{"compound": "Mn₅Ge₂", "space_group": "No. 72", "system": "(0 1 0)-oriented surface, terminated by half a layer of Mn, with Mn and Ge beneath", "method": "r2SCAN", "work function [eV]": 4.12}
{"compound": "Zr₄MoN₄", "space_group": "No. 87", "system": "(1 0 0)-oriented surface", "method": "r2SCAN", "work function [eV]": 2.96}
{"compound": "CoAu₅In₄", "space_group": "No. 8", "system": "(0 1 0)-oriented surface, 6.6 Å film", "method": "r2SCAN", "remark": "doubtful", "work function [eV]": 4.42}
{"compound": "Fe₁₃Ge₃", "space_group": "No. 221", "system": "(1 0 0)-oriented surface, terminated by 4 Fe, with Fe₃Ge beneath", "method": "r2SCAN", "work function [eV]": 3.88}
{"compound": "Hf2S3", "space_group": "C2/m", "system": "(010) surface, 10.6 Å film", "method": "HSE03", "work function [eV]": 3.88}
{"compound": "ZrRh₅Al₄", "system": "(101) slab, about 9 Å thick (on the ordered crystal's own axes), with Ga for the outermost Al", "method": "PBEsol", "work function [eV]": 4.05}
{"compound": "Ba₁₀Cu₅O₁₇", "space_group": "No. 2", "system": "(0 1 0)-oriented surface, BaO-terminated, with O beneath", "method": "r2SCAN", "work function [eV]": 3.01}
{"compound": "CaGa₂Al₂", "space_group": "No. 139", "system": "(1 0 1)-oriented surface, terminated by half a layer of Ca, with Al beneath", "method": "r2SCAN", "work function [eV]": 3.17}
{"compound": "RhNi₃", "space_group": "No. 221", "system": "(1 1 1)-oriented surface, 4.1 Å film", "method": "PBEsol+SOC", "work function [eV]": 5.18}
{"compound": "CuAu-type NiPt", "system": "(0 0 1)-oriented surface, Ni-terminated, with Pt beneath", "method": "r2SCAN", "work function [eV]": 4.75}
{"compound": "La₂Cu₂In", "space_group": "No. 127", "system": "(1 1 0)-oriented surface, terminated by half a layer of In, with La beneath", "method": "r2SCAN", "work function [eV]": 3.52}
{"compound": "Mg₈Au₆Al", "space_group": "No. 148", "system": "(0001)-oriented surface", "method": "r2SCAN", "work function [eV]": 3.38}
{"compound": "Nb₂Se₃", "system": "Ta-on-Nb substitution (site 1 of 2) in a sheet, 1 in 14", "method": "OFR2", "remark": "doubtful", "work function [eV]": 5.14}
{"compound": "Pt₃CuAl₆", "space_group": "No. 156", "system": "(112̄0)-oriented surface, 6.3 Å film", "method": "HSE03", "work function [eV]": 4.65}
{"compound": "Hf3TiSb2", "space_group": "Immm", "system": "(101) surface, ending in Sb over Hf", "method": "r2SCAN", "work function [eV]": 4.30}
{"compound": "Si₃CGe₂", "space_group": "No. 156", "system": "(112̄0)-oriented surface, 5.5 Å film", "method": "LDA", "work function [eV]": 5.07}
{"compound": "Ti3Te", "space_group": "I-4", "system": "(101) surface, ending in Te over Ti", "method": "r2SCAN", "work function [eV]": 3.57}
{"compound": "Ca9Ge3N2", "space_group": "P-3m1", "system": "(0001) surface, ending in Ge over 3 Ca", "method": "r2SCAN", "work function [eV]": 3.58}
{"compound": "Y₂ZnSi₃", "space_group": "No. 70", "system": "(1 0 0)-oriented surface", "method": "r2SCAN", "work function [eV]": 4.11}
{"compound": "Sc5AsS4", "space_group": "Immm", "system": "(105) surface", "method": "r2SCAN", "work function [eV]": 2.90}
{"compound": "SrPdPt", "space_group": "No. 74", "system": "(0 1 1)-oriented surface, terminated by half a layer of Pd, with Sr beneath", "method": "r2SCAN", "work function [eV]": 2.55}
{"compound": "Ru₅Ir₆Co", "space_group": "No. 71", "system": "(0 0 1)-oriented surface, 11.3 Å film", "method": "r2SCAN", "work function [eV]": 5.23}
{"compound": "FeAl₆", "space_group": "No. 63", "system": "(0 0 1)-oriented surface, terminated by 2 Al, with Al beneath", "method": "r2SCAN", "work function [eV]": 4.59}
{"compound": "Nb₃WMo₆", "space_group": "No. 11", "system": "(1 1 3)-oriented surface", "method": "r2SCAN", "work function [eV]": 4.52}
{"compound": "Ta₃Nb₇", "space_group": "No. 12", "system": "(1 1 0)-oriented surface", "method": "r2SCAN", "work function [eV]": 4.03}
{"compound": "Zr6CN3", "space_group": "R3", "system": "(01-12) surface, ending in 2 Zr over CN", "method": "r2SCAN", "work function [eV]": 2.95}
{"compound": "D88 Zr₅Si₃", "system": "(0001)-oriented surface, Zr₃Si₃-terminated, with 2 Zr beneath", "method": "r2SCAN", "work function [eV]": 4.00}
{"compound": "Ni2ZrGe2", "space_group": "I4/mmm", "system": "(100) surface, 3.8 Å film", "method": "BEEF-vdW", "work function [eV]": 4.55}
{"compound": "Ba2BiIr3O12", "space_group": "C2/m", "system": "(20-1) surface, ending in Ba over O", "method": "r2SCAN", "work function [eV]": 4.65}
{"compound": "Hf₂Sn", "system": "(001) slab, about 14 Å thick, with Zr for the outermost Hf", "method": "r2SCAN", "work function [eV]": 3.65}
{"compound": "millerite (NiS)", "space_group": "R3m", "system": "(02-21) surface, ending in Ni over 2 S", "method": "r2SCAN", "work function [eV]": 5.36}
{"compound": "LaFeSi", "space_group": "No. 129", "system": "(0 0 1)-oriented surface", "measured": "LaFeSi (P4/nmm): work function = 3.2 eV (powder)", "method": "r2SCAN", "work function [eV]": 2.14}